Calculated properties

In the lab, Fe2WO6 (Pbcn) shows a volume of 10.59 Å³/atom (diffraction). r²SCAN gives Fe₂WO₆ in No. 160 a volume of 13.6 Å³/atom.
PET-OMAD-S (machine-learned potential) gives SrPdAs in No. 63 a volume of 23.1 Å³/atom.
r²SCAN gives BaCa2Zn3Te2O12 in I41/acd a volume of 13.2 Å³/atom.
r²SCAN+rVV10 predicts that Sc₂AsSe in No. 194 has a volume of 20.4 Å³/atom.